| Formula | Symmetry | Functional | r2SCAN band gap before spin-orbit correction [eV] | observed |
|---|---|---|---|---|
| MgInAlO$_4$ | P4$_1$22, tetragonal | r2SCAN meta-GGA | 3.50 | - |
| CoSc7Br12 | R-3 | r2SCAN meta-GGA | 0.22 | - |
| C$_9$H$_4$Br$_3$N | P2$_1$/c, monoclinic | r2SCAN meta-GGA | 2.91 | - |
| Fr$_2$PbF$_8$ | C2/m, monoclinic | r2SCAN meta-GGA | 3.07 | - |
| RbNaIn2Br6 | R3 | r2SCAN meta-GGA | 1.68 | - |
| TaF$_5$ | C2/m, monoclinic | r2SCAN meta-GGA | 6.33 | - |
| CuGa$_2$AsTe$_2$ | I-4m2, tetragonal | r2SCAN meta-GGA | 0.42 | - |
| C$_{14}$H$_{14}$ClNO$_4$ | P-1, triclinic | r2SCAN meta-GGA | 1.99 | - |
| Ca$_3$MgTe$_4$ | Cmmm, orthorhombic | r2SCAN meta-GGA | 2.04 | - |
| o-SiP$_2$ | Pbam, orthorhombic | r2SCAN meta-GGA | 1.41 | optical gap 1.89 eV (300 K, optical absorption) |
| BeSO$_4$·4H$_2$O | I-4c2, tetragonal | r2SCAN meta-GGA | 6.19 | - |
| PbC$_{10}$N$_2$H$_8$Br$_2$ | C2/m, monoclinic | r2SCAN meta-GGA | 2.31 | - |
| BaAlSbSe4 | P21/m | r2SCAN meta-GGA | 1.95 | - |
| MgCdI$_4$ | R-3m, rhombohedral | r2SCAN meta-GGA | 2.82 | - |
| C$_{22}$H$_{38}$N$_2$O$_6$S$_2$ | P-1, triclinic | r2SCAN meta-GGA | 3.34 | - |
| Li$_2$Sr$_2$ZrS$_5$ | C2/m, monoclinic | r2SCAN meta-GGA | 1.18 | - |
| Ca2TiO4 | Fddd | r2SCAN meta-GGA | 4.21 | - |
| ZnSeO$_3$ | P2$_1$/c, monoclinic | r2SCAN meta-GGA | 4.28 | - |
| Ba$_6$ZrO$_8$ | Fm-3m, cubic | r2SCAN meta-GGA | 3.02 | - |
| (ClO2)BF4 | Cc | r2SCAN meta-GGA | 2.58 | - |
| CsMgCl$_3$ | P6$_3$/mmc, hexagonal | r2SCAN meta-GGA | 6.24 | band gap 8.5 eV |
| BaMg$_2$H$_6$ | P4/mmm, tetragonal | r2SCAN meta-GGA | 3.13 | - |
| BaSn$_2$GeBr$_8$ | P2/m, monoclinic | r2SCAN meta-GGA | 1.98 | - |
| Y(NH$_3$)(BH$_4$)$_3$ | Cmc2$_1$, orthorhombic | r2SCAN meta-GGA | 5.11 | - |